DFT results

With r2SCAN+rVV10 with HSE06 band edges, we obtain for cubic cadmium telluride (100) with an α-V3S(110) overlayer, lattice match 2 (remark: this method failed a lab check: a barrier's change between two metals on one substrate) an electron barrier of 0.130 eV and a hole barrier of 1.16 eV. Calculations on the Al2PSe(0001) surface (P-3m1) with r2SCAN+rVV10 yield a surface energy of 0.12 J/m². With HSE06, we obtain for the Ca_{Hf}–Sr_{Hf} pair in monoclinic HfO2 (remark: the host may rearrange around Ca_Hf–Sr_Hf(0); the host may rearrange around Ca_Hf–Sr_Hf(-1)) a transition level above valence band (0/-1) of 0.80 eV and a transition level below conduction band (0/-1) of 4.88 eV. With TM, we obtain for CaAg2Si2 (I4/mmm) a density of states within about 0.2 eV of the Fermi level of 0.278 states/eV per atom. Calculations on Ba2CrNbS4O2 (I4/mmm) with HISS (remark: not the ground state) yield a highest zone-centre vibration of the computed cell of 747.0 cm⁻¹ and a largest spin moment on one atom of 2.679 μB. Calculations on chalcopyrite CuAlTe2 with r2SCAN with spin–orbit coupling yield a undoped Seebeck coefficient (a, 900 K) of -233 μV/K and a undoped Seebeck coefficient (c, 900 K) of -174 μV/K. Calculations on CaF2 (P42/mnm) with PBEsol (remark: without LO-TO splitting) yield a highest zone-center phonon frequency of 427 cm⁻¹. In the lab, CaF2 (fluorite, Fm-3m) shows a highest zone-centre phonon of 320 cm⁻¹ (Raman spectroscopy). With GFN1-xTB (tight binding), we obtain for WSe2 (P6_3mc) (remark: doubtful: it relaxed to a cell whose proportions differ from the given one's by over 8%) a calculated smallest direct gap of 1.971 eV. Measurements on WSe2 (P63/mmc) find a smallest direct gap of 1.62 eV (spectroscopic ellipsometry).